DFT results

DFT (r2SCAN) predicts that HfBa₂F₈ in Pnma has a V/N of 14.7 Å^3/atom.
DFT (PBEsol) predicts that HfSrO₃ in R3̄ has a V/N of 14.6 Å^3/atom.
SCAN gives Ru₂CeSi₂ in I4/mmm a V/N of 16.8 Å^3/atom. Experimentally, it has a volume of 17.15 Å³/atom (diffraction).
r2SCAN+rVV10 gives Sn₅BaTe₆ in C2/m a V/N of 33.8 Å^3/atom.